{"formula": "W₃P₂N", "sg": "No. 155", "xc": "vdW-DF3-opt2", "remark": "doubtful: it includes the strain energy of another functional's geometry", "formation energy per atom [eV per atom]": -0.2}
{"formula": "Mg₃Se₂S", "sg": "No. 9", "case": "T = 300 K", "xc": "r2SCAN+rVV10", "percentage ratio of third-order to harmonic forces under classical thermal sampling": 22, "Γ_4ph as a percentage of Γ_total for heat-carrying phonons": 10}
{"formula": "In2SbP", "sg": "I-42d", "xc": "r2SCAN with spin–orbit coupling", "r2SCAN E_g w/ SOC [eV]": 0.39}
{"formula": "AgCoO₂ (silver cobaltite)", "sg": "No. 194", "case": "T = 600 K", "xc": "r2SCAN+U", "κ_L along a in a single 100 nm grain [W/(m K)]": 30, "grain-interior phonon thermal conductivity parallel to b at 100 nm grain size [W/(m K)]": 30, "lattice thermal conductivity along the c axis within a single 100 nm grain [W/(m K)]": 12}
{"formula": "Pnna SnWO4(010) on P3121 Se(10-10), fit 2", "xc": "r2SCAN+rVV10 with HSE06 band edges", "VBO (SnWO₄ − Se) [eV]": -0.0933, "CBO (SnWO₄ − Se) [eV]": 0.110}
{"formula": "PtNa₂Se₂", "sg": "No. 36", "case": "iron replacing platinum", "xc": "r2SCAN with HSE06 band edges", "number of singly occupied orbitals in the +1 charge state": 3, "number of singly occupied orbitals in the 0 charge state": 4}
{"formula": "TaBiBa₂O₆", "sg": "No. 12", "case": "under uniaxial strain of +2% in the [001] direction, other dimensions fixed", "xc": "hybrid DFT (HSE06)", "calculated band-gap energy [eV]": 3.5, "experimental value": "TaBiBa2O6 (R-3): band gap 3.2 eV (film, 40 nm, optical absorption)"}
{"formula": "Sb₂AsTe₂", "sg": "No. 12", "xc": "r2SCAN+D4", "formation energy per atom [eV per atom]": -0.1}
{"formula": "Au₂BaSbAs", "sg": "No. 11", "xc": "r2SCAN+rVV10", "D(E_F) with spin-orbit interaction [per eV per atom]": 0.38}
{"formula": "Ga₂Cu₅Fe", "sg": "No. 123", "xc": "DFT (r2SCAN)", "ε′(633 nm)": -12, "imaginary part of the relative permittivity at 633 nm": 17}
{"formula": "Ga₅AgSe₄S₄", "sg": "No. 111", "xc": "DFT (r2SCAN)", "remark": "signs depend on the cell's orientation", "Pockels coefficient r63 [pm/V]": -2.93, "Pockels coefficient r41 [pm/V]": -2.65}
{"formula": "C₁₄H₁₂ClNO₂S", "sg": "No. 2", "xc": "r2SCAN+rVV10", "formation energy relative to the convex hull [meV/atom]": 222, "cohesive energy of the solid [eV per atom]": 5.03, "mass per unit volume [g/cm³]": 1.54}
{"formula": "ZrSe₃ (zirconium triselenide)", "sg": "No. 11", "case": "iron replacing zirconium, 1 of 8 replaced", "xc": "rVV10", "substitutional energy [eV]": 4.6}
{"formula": "InCuPd₂", "sg": "No. 139", "xc": "DFT (r2SCAN)", "rigidity modulus [GPa]": 51.5, "elastic modulus [GPa]": 139, "ν": 0.35, "mass per unit volume [g/cm³]": 10.7, "B [GPa]": 154, "elastic anisotropy index Aᵁ": 0.96}
{"formula": "Al₄PdY₅", "sg": "No. 123", "xc": "DFT (r2SCAN)", "absorption cross section per unit volume of a small sphere in water from 400 to 700 nm [μm²/μm³]": 14, "absorption cross section per unit volume of a small sphere in water from 700 to 1350 nm [μm²/μm³]": 3.9}
{"formula": "BaIrF6", "sg": "R-3", "xc": "r2SCAN and HSE06", "centre of the most intense infrared absorption band [cm-1]": 541, "absolute infrared intensity of the most intense band [km/mol]": 887, "IR intensity summed over all modes [km/mol]": 1772, "highest LO frequency of the IR-active modes [cm-1]": 615}